Simulation summary

Th₃PaC₄ (P4/mmm, no. 123) was studied in r2SCAN+rVV10, where its density equals 10.94 g/cm3, its E_hull (compound itself excluded from the hull) equals 14 meV atom⁻¹, its crystal binding energy relative to isolated atoms equals 7.55 eV/atom and its DOS at the Fermi level equals 0.48 per eV per atom.

OsO₄ (I-42m, no. 121) (at 8 GPa) was studied in HSE06+D3, where its computed E_g (direct) equals 4.329 eV.

Within r²SCAN, Li₂AuIn (F-43m, no. 216) is found to have an optical absorption per unit volume of a small spherical particle in water between 400 and 700 nm of 55 μm²/μm³ and an optical absorption per unit volume of a small spherical particle in water between 700 and 1350 nm of 1.5 μm²/μm³.

Within r2SCAN+rVV10, Cmcm YSi(010) on P63/mmc LiO(10-10) is found to have a minimum interfacial distance of 2.01 Å and an interface dipole Δ of 0.83 eV.

non-crystalline Zr₂₀.₉Ta₆.₆La₅.₆O₆₆.₈ was studied in r2SCAN+rVV10 (remark: a learned potential made the glass; this method failed its lab check; its conductivities tend to be low), where its thermal conductivity (Allen-Feldman, 600 K) equals 1.01 W m-1 K-1.

Zr2Pt2Zn3 (C2/m) was studied in r²SCAN, where its absorptive part of the interband relative permittivity at 0.5 eV equals 42, its absorptive part of the interband relative permittivity at 0.75 eV equals 30, its absorptive part of the interband relative permittivity at 1 eV equals 27, its absorptive part of the interband relative permittivity at 1.25 eV equals 26, its absorptive part of the interband relative permittivity at 1.5 eV equals 27 and its absorptive part of the interband relative permittivity at 2 eV equals 18.

MgAl₂GeN₄ (I-42m, no. 121) was studied in LDA, where its mean atomic volume equals 11 Å³/atom.

SrAuF₄ (I4/mcm, no. 140) (at 300 K) was studied in r²SCAN, where its intragrain lattice thermal conductivity along a for a grain size of 100 nm equals 2.5 W m-1 K-1, its phonon thermal conductivity in the b direction inside one 100 nm grain equals 2.5 W m-1 K-1 and its lattice contribution to the thermal conductivity along c within one grain of size 100 nm equals 3.2 W m-1 K-1.

CsTlMgSnO₄ (R3, no. 146) was studied in a hybrid's calculation of manganese's light (HSE06 ΔSCF on r2SCAN+U's structure, scaled to measurement), where its photon energy of Mn(II) emission equals 2.29 eV.

The Li_Sr defect in double perovskite Sr₂ScTaO₆ (P2₁/c, no. 14) was studied in DD-RSH-CAM, where its (+/0) defect level above the top of the valence band equals 1.55 eV, its (+/0) defect level below the bottom of the conduction band equals 4.88 eV, its (0/−) defect level above the top of the valence band equals 1.73 eV and its (0/−) defect level below the bottom of the conduction band equals 4.70 eV.

Within r2SCAN+rVV10, Ga₂SiTe (I-42d, no. 122) (at 600 K) is found to have a wavenumber below which vibrational modes carry 50% of the heat current of 41 cm^-1 and a wavenumber below which vibrational modes carry 90% of the heat current of 102 cm^-1.

pyrochlore Y2Ge2O7 (Fd-3m) was studied in HSE06, where its computed lowest direct bandgap equals 5.40 eV.

Hf5TaFe6 (Cmmm) was studied in r²SCAN, where its ρλ along the worst axis equals 27.6 ×10⁻¹⁶ Ω m².

TaPCl₁₀ (P-1, no. 2) was studied in r2SCAN+rVV10, where its E above hull equals 0.0 meV atom⁻¹, its crystal binding energy relative to isolated atoms equals 3.38 eV/atom, its density equals 3.04 g/cm3 and its SOC-corrected formation energy equals -1.292 eV/atom.

Pu₂ONBr (C2/m, no. 12) was studied in r²SCAN, where its ΔE_f equals -2.3 eV/atom.

Within r²SCAN, Sn₄As₃S (Amm2, no. 38) is found to have a minimum tin–sulfur bond distance d_min of 2.67 Å and a minimum tin–arsenic bond distance d_min of 2.71 Å.